LuAgSe2 (space group No. 113) by r2SCAN with spin-orbit coupling -> r2SCAN VBM valley splitting 0.000 meV
Zr5BeGe3 (space group P63/mcm) by r2SCAN -> theoretical density 6.88 g/cm³, formation energy with respect to competing phases 44 meV atom⁻¹, cohesive energy 5.64 eV per atom, N(E_F) 0.60 per eV per atom
ZrVC (space group No. 160) by PBE -> density of electronic states g(E) within roughly 0.2 eV on either side of the Fermi level 0.864 states/eV per atom, avg. Fermi velocity v_F 2.942 10⁵ m/s
Cr3O5 (space group C2/c), double counting: following, kelvin: 600 by PBEsol+DMFT at 600 K -> relative DMFT spectral weight of the magnetic ions at the poorer gap edge (taken as 0 for no gap or a gap set by a wide band) 0.0 %
CdGeP2 (space group I-42d), on the lattice of ZnGeP2 by HSE06@PBE -> calculated smallest direct gap 2.162 eV; vs lab value: unstrained CdGeP2 (I-42d): band gap 1.8 eV (0 K)
TaNb2C3 (space group No. 164) by PBEsol -> density of electronic states g(E) within roughly 0.2 eV on either side of the Fermi level 0.333 states/eV per atom, Voigt–Reuss–Hill shear modulus 223.4 GPa, Hill Young's modulus E_H 546.3 GPa, C11 613.5 GPa, C12 166.1 GPa, C13 206.6 GPa
fcc silver by PBE -> density of electronic states g(E) within roughly 0.4 eV on either side of the Fermi level 0.302 states/eV per atom
InAlN2 (space group P3m1), -3.6% biaxial strain in the (10-10) plane, other dimensions held by HSE06@PBE -> calculated electronic band gap 2.32 eV; vs lab value: Al0.5In0.5N (alloy, wurtzite, P63mc): optical gap 2.56 eV (film, sputtered on sapphire, degenerate n-type 10^20-10^21 cm-3, Burstein-Moss shifted)
Be6As3P (space group No. 206) by r2SCAN -> mean atomic volume 14.4 A^3/atom
PaON (space group Pnma), no spin by r2SCAN+rVV10 -> enthalpy of formation -2.89 eV per atom
Rb2NaYCl6 (space group No. 225) by HSE06 -> calculated electronic band gap 6.50 eV
B1 sodium fluoride by PBEsol -> mean atomic volume 12.5 A^3/atom; vs lab value: volume 12.44 Å³/atom (303 K, diffraction)
SrMg2N2 (space group No. 164), under uniaxial strain of -1.6% in the [11-20] direction by PBEsol (remark: without LO-TO splitting) -> highest optical phonon frequency at Γ 490 cm-1
Ti2MoAl (space group Fm-3m) by PBEsol -> lowest optical phonon frequency at Γ (imaginary shown as negative) 167.7 cm-1
La3InC (space group No. 221) by PBEsol, harmonic -> lowest Γ-point optical phonon frequency (PBEsol, negative if imaginary) -161 cm-1, highest Γ-point phonon frequency without LO-TO splitting (PBEsol) 131 cm-1, PBEsol-calculated frequency of the lowest-lying cell-doubling phonon (negative for an unstable mode) -95 cm-1, GGA-PBEsol frequency of the leading phonon instability (negative, 0 if absent) -161 cm-1, ω_max (PBEsol phonons) 383 cm-1
Tl2CdF4 (space group No. 164) by HSE06 -> calculated electronic band gap 4.04 eV